Within r2SCAN+rVV10, tetradymite-type Bi2TeSe2 is found to have a volume per atom of 30.9 Å3/atom. When it is measured, the volume is 29.43 Å³/atom (diffraction).
monoclinic BaAu9Zn3 (C2/m, no. 12) was studied in r2SCAN, where its volume per atom equals 18.7 Å3/atom.
triclinic ordered Hf0.25Zr0.5Ti0.25Pt (P1, no. 1) was studied in r2SCAN, where its volume per atom equals 18.3 Å3/atom.
monoclinic Pd8AuP2 (C2/m, no. 12) was studied in r2SCAN, where its volume per atom equals 15.2 Å3/atom.